- (001) Zr3Cu4Si6 surface in I4/mmm, top layer half a plane of Si, then Zr and, on the other side, top layer half a plane of Si, then 2 Cu: r²SCAN mean surface energy 1.88 J/m², mean tensile surface stress averaged over directions 2.0 N/m
- Rb2PaI2Br4 in I4/mmm: r2SCAN+rVV10 sizes of spin moments (with spin-orbit coupling, Pa) 0.89 μB
- K3Y2NpS6 in C2/m: HSE computed band gap 2.04 eV
- TaMoN in P4/nmm: r2SCAN+SOC volume 12.3 Å³ per atom [experiment: volume = 12.34 Å³/atom (diffraction)]
- Rb2TeSe4 in C2/m, at T = 300 K: r2SCAN+rVV10 frequency below which heat is carried in 100 nm grains (50%) 38 cm-1, frequency below which heat is carried in 100 nm grains (90%) 102 cm-1
- CaTeO4 in Pbcn, at T = 300 K: r²SCAN frequency below which heat is carried (50%) 54 cm-1, frequency below which heat is carried (90%) 159 cm-1
- Ba2AgAu in Pmc21: r²SCAN elastic constant (C11) 47.0 GPa, elastic constant (C12) 22.6 GPa, elastic constant (C13) 24.6 GPa, elastic constant (C22) 40.4 GPa, elastic constant (C23) 18.5 GPa, elastic constant (C33) 43.7 GPa
- Ta6VOs in I4/mmm: r²SCAN states at the Fermi level per eV per atom of its element (Ta 5d) 0.62, states at the Fermi level per eV per atom of its element (V 3d) 1.11, states at the Fermi level per eV per atom of its element (Os 5d) 0.22
- Li2Ni3O6 in P-1: r2SCAN+U electron mass (at 31° from [1−11]) 1.1 m_e, electron mass (at 19° from [11−1]) 1.7 m_e, electron mass (at 12° from [011]) 2.4 m_e
- LaCoGe in Pnma: r²SCAN net magnetic moment 0.00 μB per atom
- Li5NCl2 in R-3m, holes: HSE06 with spin–orbit coupling Seebeck coefficient at 600 K (doping 1e+18 per cm³) 689 μV/K, Seebeck coefficient at 600 K (doping 1e+19 per cm³) 490 μV/K, Seebeck coefficient at 600 K (doping 1e+20 per cm³) 292 μV/K, Seebeck coefficient at 600 K (doping 1e+21 per cm³) 100 μV/K
- CsLaNiBr6 in P312: r2SCAN+U+rVV10 net magnetic moment 0.22 μB per atom
- Ni2Pt3 in P-3m1, double counting: fixed, bands: r2scan, kelvin: 600: r2SCAN+DMFT at 600 K with a fixed double counting, paramagnetic paramagnet's gap by DMFT 0.0 eV, paramagnet's largest lasting local moment along one axis by DMFT 0.47 μB, largest instantaneous local moment along one axis by DMFT 1.04 μB
- IrAg8Ge8Si7P24 in Cm: r²SCAN density 4.44 g/cm³, energy above competing phases 72 meV/atom, cohesive energy 3.73 eV/atom, states at Fermi level 0.18 per eV per atom
- ZnPdRh2O6 in Cmmm: r²SCAN states at the Fermi level 0.51 per eV per atom
- Ba2CaPbSe4 in P2/m: r2SCAN+rVV10 hole mass (at 3° from the normal to the ab plane) 0.60 m_e, hole mass (along b) 0.80 m_e, hole mass (at 3° from a) 1.4 m_e
- Cs3RbPb5Po(CO3)4F4 in R3m: r²SCAN formation energy -1.81 eV per atom
- FeGe(OH)6 in P1: MS2 formation energy -1.17 eV per atom
- TiAu4 in I4/mmm: GGA-PBEsol density 15.52 g/cm³, mean distance to the nearest neighbour 2.728 Å, lattice constant a 6.861 Å, lattice constant c 3.800 Å, mean distance from the Ti site to its 8 nearest neighbours 2.728 Å
- CaCu2Sb2 in I4/mmm: r²SCAN unscreened plasma energy of free electrons 4.23 eV, least unscreened plasma energy over polarisations 4.04 eV, lowest plasmon 13.96 eV, sunlight absorbed by an opaque piece 50 %, width of hyperbolic range 0.00 eV
- MgAu2F12 in P-4m2, under 1 GPa pressure: rev-vdW-DF2 volume 14.9 Å³ per atom
- TaNb2Mo3Al2 in C2: rVV10 density of states within about 0.2 eV of the Fermi level 0.951 states/eV per atom
- La2Zn12Al5 in R-3m: r²SCAN nearest neighbours (Zn–Zn) 2.58 Å, nearest neighbours (Zn–Al) 2.62 Å, nearest neighbours (Al–Al) 2.65 Å, nearest neighbours (La–Al) 3.17 Å
- Zn5In2S8 in I-4m2, at T = 300 K: r²SCAN median free path (heat carriers) 150 nm, median speed (heat carriers) 2.5 km/s, median lifetime (heat carriers) 57 ps